{"compound": "Ni2CuGa", "space_group": "P4/mmm", "method": "SCAN+rVV10", "cell volume per atom [Å³/atom]": 11.1}
{"compound": "Nb12MoSn3", "space_group": "Pmmm", "method": "r²SCAN", "cell volume per atom [Å³/atom]": 18.4}
{"compound": "NiSi16N31", "space_group": "R3", "method": "PBE0", "cell volume per atom [Å³/atom]": 7.4}
{"compound": "SrHg2F8", "space_group": "I-4", "method": "r²SCAN", "cell volume per atom [Å³/atom]": 14.8}
{"compound": "Sc2GaSn", "space_group": "P2_1/m", "method": "r²SCAN", "cell volume per atom [Å³/atom]": 21.8}
{"compound": "ZrNbFe2P2", "space_group": "Pmn2_1", "method": "WC", "cell volume per atom [Å³/atom]": 13.1}
{"compound": "NiRhZn2", "space_group": "P4/mmm", "method": "r²SCAN", "cell volume per atom [Å³/atom]": 12.5}
{"compound": "AgNCO", "space_group": "Cmcm", "method": "HSE06+D3(BJ)", "cell volume per atom [Å³/atom]": 15.3}
{"compound": "Pb3MgSe2Te2", "space_group": "R3m", "system": "+2% biaxial strain in the (10-10) plane", "method": "HSE", "cell volume per atom [Å³/atom]": 30.4}
{"compound": "Cs2CuPbF6", "space_group": "Fm-3m", "method": "r²SCAN", "cell volume per atom [Å³/atom]": 17.9}
{"compound": "Ni2CoAl4", "space_group": "R-3m", "method": "r2SCAN+rVV10", "cell volume per atom [Å³/atom]": 14.3}
{"compound": "LiBi3S5", "space_group": "P-1", "method": "r2SCAN+rVV10", "cell volume per atom [Å³/atom]": 24.9}
{"compound": "Ni12Sn3Bi", "space_group": "P4/mmm", "method": "r²SCAN", "cell volume per atom [Å³/atom]": 12.8}
{"compound": "W3CoB3", "space_group": "Cmcm", "method": "r²SCAN", "cell volume per atom [Å³/atom]": 10.2, "experiment": "volume = 10.24 Å³/atom (diffraction)"}
{"compound": "CuGaTi2O6", "space_group": "R3", "system": "(10-10) biaxial strain, ε = -1.2%", "method": "GGA-PBEsol", "cell volume per atom [Å³/atom]": 9.9}
{"compound": "TaPdPt2", "space_group": "Pmmn", "method": "r²SCAN", "cell volume per atom [Å³/atom]": 15.4}